With PET-OMAD-S (machine-learned potential), we obtain for In2Ga2AsSb3 (R-3m, rhombohedral) (-0.75% uniaxial strain along [0001]) a V/N of 24.0 Å^3/atom.
Calculations on ZrTaNbN (P4mm, tetragonal) (1 + 1 superlattice) with LAK yield a V/N of 16.0 Å^3/atom.
Calculations on ZrCu3Si2 (C2/m, monoclinic) with r²SCAN+rVV10 yield a V/N of 13.9 Å^3/atom.
With r2SCAN meta-GGA, we obtain for GeSi3 (Cmcm, orthorhombic) (-0.75% biaxial strain in the (001) plane) a V/N of 20.4 Å^3/atom.
Calculations on KPbMn2Br8 (P-3) with r²SCAN+U+rVV10 yield a V/N of 32.8 Å^3/atom.
Calculations on ScCo3B2 (P6/mmm, hexagonal) with MACE-MPA-0 (machine-learned potential) yield a V/N of 10.1 Å^3/atom. As measured, it has a volume of 10.23 Å³/atom (diffraction).
With AM05, we obtain for Nb2C (P-3m1, trigonal) a V/N of 13.9 Å^3/atom.
Calculations on NiBBi (P-1, triclinic) with r²SCAN+rVV10 yield a V/N of 16.4 Å^3/atom.
Calculations on BiMnO3 (C2/c) with BLYP yield a V/N of 13.5 Å^3/atom.
Calculations on CaCu2O3 (Pmmn, orthorhombic) (+1% biaxial strain in the (001) plane) with r²SCAN+D3(BJ)-ATM yield a V/N of 12.1 Å^3/atom.
With DFT (PBEsol), we obtain for RhSn (P-62m, hexagonal) a V/N of 19.2 Å^3/atom. In the lab, RhSn (P213) shows a volume of 16.92 Å³/atom (diffraction).
Calculations on Sc4CdCu2Zn (R-3m) (-1.5% biaxial strain in the (0001) plane) with PET-OMat-S (machine-learned potential) yield a V/N of 18.5 Å^3/atom.
With DFT (PBEsol), we obtain for Hf3ZrTi2Au3Cu3 (Cmm2, orthorhombic) a V/N of 16.9 Å^3/atom.
With r2SCAN meta-GGA, we obtain for ThPdAl (P-62m) a V/N of 21.4 Å^3/atom.
Calculations on FePdSe4 (P2_1/c, monoclinic) with PET-OMat-S (machine-learned potential) yield a V/N of 18.2 Å^3/atom.
Calculations on orthorhombic tridymite (SiO2) (C2221) with non-SCC DFTB (tight binding) yield a V/N of 13.9 Å^3/atom. As measured, it has a volume of 15.08 Å³/atom (diffraction).
Calculations on Ti3TaSn2 (P-3m1, trigonal) with DFT (PBEsol) yield a V/N of 17.7 Å^3/atom.
Calculations on Ba5CuAs3 (P6_3/mcm, hexagonal) with r²SCAN+rVV10 yield a V/N of 33.7 Å^3/atom.
Calculations on BaY2Se3 (P-3m1, trigonal) with HSE06 hybrid DFT yield a V/N of 27.0 Å^3/atom.
With r2SCAN meta-GGA, we obtain for HfCuZn4 (Cmmm, orthorhombic) a V/N of 14.8 Å^3/atom.
With r2SCAN meta-GGA, we obtain for TaMo (P4/nmm, tetragonal) a V/N of 16.7 Å^3/atom.
Calculations on Ag6AsPS8 (Pm, monoclinic) (-2.4% uniaxial strain along [100]) with HSE06 hybrid DFT yield a V/N of 22.3 Å^3/atom.
Calculations on Sr3MoO6 (P21/c) with DFT (PBEsol) yield a V/N of 14.5 Å^3/atom.
Calculations on Y6FeGa2 (P-62m, hexagonal) with r2SCAN meta-GGA yield a V/N of 25.9 Å^3/atom.